Laboratory data

As measured, Al (fcc, Fm-3m, 4 atoms per cell) is found to have a unit cell volume of 66.38 Å³. As measured, Cs3Sb2I9 (P63/mmc, Z = 2, powder X-ray diffraction) is found to have a unit cell volume of 1264 Å³. CeCuSb2 (tetragonal ZrCuSi2-type, P4/nmm, 8 atoms per cell, single crystal) was studied experimentally, and its unit cell volume equals 192.5 Å³. As measured, Mn2As (Cu2Sb type, P4/nmm, Z = 2) is found to have a unit cell volume of 88.64 Å³. As measured, VPt3 (Pm-3m, Z = 1, diffraction) is found to have a unit cell volume of 58.37 Å³. ZrSnPd (F-43m, 12 atoms per cell, diffraction) was studied experimentally, and its unit cell volume equals 252.6 Å³. As measured, LuF3 (Pnma, 16 atoms per cell, 295 K, powder XRD) is found to have a unit cell volume of 186 Å³. As measured, YNiPb (Pnma, 12 atoms per cell, Guinier powder X-ray diffraction) is found to have a unit cell volume of 250.1 Å³. RhSi (B20, P213, Z = 4) was studied experimentally, and its unit cell volume equals 102 Å³. As measured, C4H5NO3 (P1, Z = 2, 293 K, diffraction) is found to have a unit cell volume of 250.3 Å³. K2IrCl6 (Fm-3m, Z = 4, 0.3 K, neutron powder diffraction) was studied experimentally, and its unit cell volume equals 902.4 Å³. CeTe2O6 (P21/c, Z = 4, diffraction) was studied experimentally, and its unit cell volume equals 544.2 Å³. As measured, Pr3Fe5O12 (Ia-3d, 160 atoms per cell, 298 K, diffraction) is found to have a unit cell volume of 2015 Å³. As measured, MnZnSb (ZrSiSe type, P4/nmm, 6 atoms per cell, refined occupancies Mn 0.889, Zn 0.942, X-ray diffraction) is found to have a unit cell volume of 108.4 Å³. CuZn (CsCl type (B2), Pm-3m, Z = 1) was studied experimentally, and its unit cell volume equals 25.83 Å³. LaSF (P4/nmm, Z = 2, powder X-ray diffraction) was studied experimentally, and its unit cell volume equals 113.7 Å³.